First-principles data

Calculations on Cu3Au2 (space group Immm) with r2SCAN yield an avg. Bader charge (Cu) of 0.17 e and an avg. Bader charge (Au) of -0.25 e. With SOGGA, we obtain for CdInAsS (space group R3m) (remark: without LO-TO splitting) a top zone-centre optical mode of 274 cm⁻¹. Calculations on BaGa(BO3)F2 (space group P63/m) with r2SCAN yield a dNN(B–O) of 1.37 Å, a dNN(Ga–O) of 1.86 Å, a dNN(Ga–F) of 1.96 Å and a dNN(Ba–F) of 2.86 Å. With r2SCAN, we obtain for Mg8Sn2Si (space group C2/m) a reflectance dip wavelength of 650 nm and a dip reflectance of 58 %. With r2SCAN+U+rVV10, we obtain for MgMoF6 (space group C2/m) a volume of 12.5 Å³/atom. Calculations on Sc2CuAu (space group Fm-3m) with r2SCAN yield a 3d-projected electron count per Sc site in the occupied bands of 1.9, a DOS-weighted average of E − EF over occupied Sc 3d states of -2.18 eV, a 3d-projected electron count per Cu site in the occupied bands of 9.7, a DOS-weighted average of E − EF over occupied Cu 3d states of -3.14 eV, a 5d-projected electron count per Au site in the occupied bands of 9.5 and a DOS-weighted average of E − EF over occupied Au 5d states of -5.45 eV. Calculations on wurtzite MgSe (space group P6_3mc) with r2SCAN yield an electron-phonon contribution to the band gap temperature coefficient at 300 K (fixed lattice) of -0.87 meV/K, a constant-volume zero-point band-gap renormalisation of -157 meV and a phonon-induced band gap shift at 300 K (fixed lattice, including zero-point motion) of -346 meV. With PBEsol, we obtain for Zr4FeAg (space group P4/mcc) (remark: without LO-TO splitting) a top zone-centre optical mode of 268 cm⁻¹. Calculations on Ta9NbO25 (space group I-4) with r2SCAN shifted to the HSE06 gap yield a zero-frequency electronic refractive index of 2.08, an electronic contribution to the dielectric constant of 4.33, a real part of the complex refractive index at 589 nm of 2.14, a double refraction at long wavelengths of 0.066, a birefringence Δn at 589 nm of 0.073 and a reciprocal dispersive power of 27. With HSE06+D3(BJ), we obtain for Hf3S5Se (space group Cm) a calculated VBM–CBM gap of 1.41 eV. Experimentally, Hf3S5Se (alloy, P-3m1) has a band gap of 1.73 eV (300 K, optical absorption edge). Calculations on Ga7As4Sb3 (space group R3m) (on the lattice of Al7As4Sb3) with HISS+SOC (remark: doubtful: so small a gap may close between the k-points) yield a calculated VBM–CBM gap of 0.09 eV. With r2SCAN, we obtain for Sc10C3Sb4 (space group I4/mmm) an avg. Bader charge (Sc) of 1.51 e, an avg. Bader charge (C) of -2.35 e and an avg. Bader charge (Sb) of -2.00 e. With rev-vdW-DF2, we obtain for Hf3S2SeTe3 (space group R3) a reflectance at 589 nm of 32.09 %, a real part of the complex refractive index at 589 nm of 2.185, an absorption index k at 589 nm of 1.651, a real part of the complex refractive index at 193 nm of 1.807 and an absorption index k at 193 nm of 1.895. With LDA, we obtain for a hafnium atom occupying a tantalum lattice site (4-fold site) in Ta5B2P (space group Fmmm) (1 in 20) (remark: doubtful: it includes the strain energy of another functional's geometry) an energy of substitution of 0.49 eV. With PBEsol, we obtain for MoRuCo4 (space group F-43m) (remark: doubtful) a density of states within about 0.2 eV of the Fermi energy of 1.577 states/eV per atom and a max. atomic spin moment ms of 1.345 μ_B. With r2SCAN+U, we obtain for KPuVBr6 (space group P-31c) a magnetic moment on the plutonium atom of 4.83 μ_B and a magnetic moment on the vanadium atom of 2.60 μ_B. With MN12-SX, we obtain for CsNa2RhCl6 (space group R-3) (at 2 GPa) a calculated direct band gap of 4.380 eV. With HSE06, we obtain for MgTcCl6 (space group C2/m) a calculated VBM–CBM gap of 2.51 eV. Calculations on a nitrogen atom occupying an oxygen lattice site in Ca4LaO(BO3)3 (space group Cm) (site 4b at 0.32 0.27 0.95, in the growth that favours it most) with r2SCAN with HSE06 band edges yield a ΔHf (EF = E_VBM + Eg/2) of 1.65 eV. With r2SCAN, we obtain for the (001) surface of NbRh (space group P4/mmm) (ending in Rh over Nb) an electron work function of 4.35 eV. Calculations on CsPbInBr4Cl2 (space group C2) with SevenNet-l3i5 (machine-learned potential) yield a bulk modulus B0 of 9 GPa. Calculations on the (110) facet of ordered PbSnS0.5Se1.5 (space group P4mm) (6.0 Å film) with PBEsol yield a CBM depth below vacuum of 3.23 eV. Calculations on BaMgZn12 (space group Fm-3c) with r2SCAN yield a calculated VBM–CBM gap of 0.00 eV. With r2SCAN+rVV10, we obtain for C8H8BrNOTe (space group C2/c) a Vzz at the O nucleus of 15.2 ×10²¹ V/m², an electric field gradient asymmetry η at the oxygen nucleus of 0.79, a magnitude of e²qQ/h at the O site of 9.38 MHz, a highest O NQR frequency of 2.57 MHz, a Vzz at the N nucleus of -12.0 ×10²¹ V/m² and an electric field gradient asymmetry η at the nitrogen nucleus of 0.09.